Calculations on the Ta_i defect in β-trisilicon tetranitride [P63/m, #176] with DD-RSH-CAM yield a zero-phonon transition energy for hole capture by the q = +1 defect of 3.88 eV, a lattice relaxation energy for hole capture by the +1 charge state of 0.62 eV, an average vibrational quantum for hole capture by a center of charge +1 of 87 meV, a classical nonradiative hole-trapping barrier (defect charge +1 before capture) of 4.28 eV, an emission maximum assuming radiative hole capture by a center of charge +1 of 3.26 eV and an emission FWHM at 300 K for hole capture in charge state +1 of 0.57 eV.
Calculations on LiTl3Te2S6 [C2/m, #12] with r²SCAN yield an electric field gradient V_zz at Li of -0.035 ×10²¹ V/m², a (V_xx − V_yy)/V_zz at the Li site of 0.32, an unsigned quadrupole coupling constant (QCC) of Li of 0.034 MHz, a highest Li NQR frequency of 0.017 MHz, an electric field gradient V_zz at Te of -2.59 ×10²¹ V/m² and a (V_xx − V_yy)/V_zz at the Te site of 0.27.
Calculations on Zr10AlSnSb4 [I422, #97] with r²SCAN yield a reflectivity for light of wavelength 450 nm of 41 %, a reflectivity for light of wavelength 550 nm of 44 %, a reflectivity for light of wavelength 633 nm of 49 % and a reflectivity for light of wavelength 650 nm of 49 %.
With r²SCAN+SOC, we obtain for Cu3GeS4 [I-42m] a V/N of 18 Å3/atom. When Cu3GeS4 (C2/c) is measured, the volume is 28.57 Å³/atom (296 K, diffraction).